Computed values

Task: estimate the r2SCAN result for VCrFeAl [F-43m].
Answer: electronic density of states at the Fermi level N(E_F) 0.75 per eV per atom

Task: estimate the r2SCAN result for intermetallic SrScZn2Ga2 [P-3m1].
Answer: unscreened free-carrier plasma energy ħω_p 3.88 eV, lowest of the three principal unscreened plasma energies 3.14 eV, lowest plasmon energy 12.74 eV, localised surface plasmon Q factor (−ε_1/ε_2) for 633 nm light 0.04, solar-weighted absorptance of an optically thick sample 48 % and visible light transmittance of a 10 nm film 25 %

Task: estimate the optB88-vdW result for silver replacing nickel in Ti3NiGe2Si2 [Pm] (sublattice concentration 1/4).
Answer: near-Fermi-level density of states (DOS, window half-width ≈ 0.4 eV) 0.586 states/eV per atom

Task: estimate the HSE06 result for Al on C's site in 8H-SiC [P63mc] (site 2b at 1/3 2/3 0.22) (remark: further charges may be stable).
Answer: zero-phonon line (ZPL) for hole capture at q = -1 1.87 eV and average phonon energy ⟨ħω⟩ for hole trapping at a defect of charge -1 92 meV

Task: estimate the r2SCAN result for crystalline W3HfN4 on amorphous Al2O3 with 7 O/nm² between them (remark: a learned potential made the glass; this method failed its lab check).
Answer: effective metal work function 5.854 eV

Task: estimate the HSE06 result for fluorine replacing sulfur in MoSeS [P-3m1].
Answer: (1+/0) thermodynamic transition level above the valence band edge 0.48 eV and (1+/0) thermodynamic transition level below the conduction band edge 0.79 eV

Task: estimate the r2SCAN result for PmZnSbO [P4/nmm].
Answer: mean Bader charge on promethium atoms 2.06 e, mean Bader charge on zinc atoms 0.36 e, mean Bader charge on antimony atoms -1.01 e and mean Bader charge on oxygen atoms -1.40 e

Task: estimate the r²SCAN+U result for the calcium manganese oxide CaMnO3 [R-3].
Answer: ΔE_f -2.50 eV per atom
When CaMnO3 (Pnma) is measured, the formation enthalpy is -1238 kJ/mol, or -2.566 eV/atom (powder).

Q: What does r2SCAN give for the calcium lanthanum phosphide Ca3LaP3 [P2_13]?
A: The electron effective mass is 2.00 mₑ.

Q: What does r²SCAN+rVV10 give for ordered Sb2Se0.75S2.25 [P-1]?
A: The second-order elastic constant C24 is 0.1 GPa, the second-order elastic constant C25 is 0.0 GPa, the second-order elastic constant C26 is 0.0 GPa, the second-order elastic constant C34 is 0.3 GPa, the second-order elastic constant C35 is 0.1 GPa and the second-order elastic constant C36 is 0.0 GPa.

Q: What does r²SCAN+rVV10 give for KHf2SbS6 [P-31m]?
A: The ΔE_f is -1.43 eV per atom.

Q: What does r2SCAN give for CaAg6Al4 [P-6m2]?
A: The maximum ρλ over the transport axes is 15.6 ×10⁻¹⁶ Ω m².

Q: What does PBEsol give for the titanium germanide Ti7Ge [Pm-3]?
A: The VRH Poisson's ratio is 0.373, the longitudinal sound velocity v_l (polycrystalline) is 5.590 km s⁻¹, the speed of sound (shear waves, polycrystal) is 2.516 km s⁻¹ and the Debye temperature from elastic constants is 334.4 K.

Task: estimate the r2SCAN result for the intermetallic FeRhAl2(102) surface [P4/mmm].
Answer: work function φ 4.70 eV

Task: estimate the HSEsol result for the copper magnesium indium sulfide CuMg2InS4 [Pmn2_1].
Answer: calculated smallest valence-to-conduction band separation at the same k-point 2.48 eV, calculated energy gap including spin-orbit interaction 2.47 eV, D_calc 3.42 g/cm³ and decomposition energy (negative if stable) 38 meV per atom

Q: What does r²SCAN+rVV10 give for intermetallic BaPdBi [P6_3/mmc]?
A: The second-order elastic constant C11 is 92.7 GPa, the second-order elastic constant C12 is 66.9 GPa, the second-order elastic constant C13 is 29.0 GPa, the second-order elastic constant C33 is 58.3 GPa and the second-order elastic constant C44 is 21.2 GPa.

Q: What does r2SCAN give for PtCuSn2 [P-3m1]?
A: The K_0 is 109 GPa.

Task: estimate the r2SCAN result for intermetallic La2Cu2Sn3 [Cmcm].
Answer: elastic shear modulus 45.0 GPa, E 112 GPa, Poisson's ratio 0.24, D_calc 7.42 g/cm³, modulus of hydrostatic compression 72.6 GPa and Ranganathan–Ostoja-Starzewski anisotropy index 0.18

Q: What does r²SCAN with HSE06 band edges give for AuGa2 on Ga2AsP(001) (remark: this method failed a lab check: a barrier's change between two contacts on one III–V crystal; this method failed a lab check: a barrier's change between two nitrides or other such compounds on Si or Ge)?
A: The n-SBH is 1.38 eV and the p-SBH is 0.43 eV.

Q: What does r2SCAN give for the V 2p core level of V2O5 [C2/m] (reference: vanadium, in space group 229)?
A: The binding energy below the valence band edge is 514.69 eV, the binding energy shift ΔE_B is 2.59 eV, the core-level shift in the initial-state approximation is 0.87 eV and the screening contribution to the core-level shift is 1.72 eV.

Q: What does r²SCAN+SOC give for intermetallic Ni5Al [Cmmm]?
A: The spin-only saturation magnetization μ₀M_s is 0.40 T.

Task: estimate the r2SCAN result for Ta5N6 [P63/mcm] (at 300 K) (remark: metallic, and in good metals electrons carry most of the heat; the lattice part leaves out scattering by electrons, so may be too high).
Answer: carrier thermal conductivity at 300 K according to the Wiedemann–Franz law 5.3 W m-1 K-1, κ_L,a 12 W m-1 K-1, κ_ph ∥ b 12 W m-1 K-1 and c-axis lattice thermal conductivity 8.6 W m-1 K-1

Task: estimate the MVS result for intermetallic TaW3Cu2 [Cmmm] (uniaxial strain ∥ [010]: +1.5%).
Answer: near-Fermi-level density of states (DOS, window half-width ≈ 0.2 eV) 0.689 states/eV per atom

Task: estimate the r²SCAN+rVV10 shifted to the HSE06 gap result for C7H9ClN4O2 [P-1].
Answer: calculated absorption edge offset above E_g 0.01 eV, photon energy hν at the 10 per micron onset of direct absorption 3.15 eV, linear absorption coefficient (direct transitions, 589 nm) 0.00 per μm and ideal solar cell efficiency for a 0.5 μm thick absorber with direct absorption only 3.5 %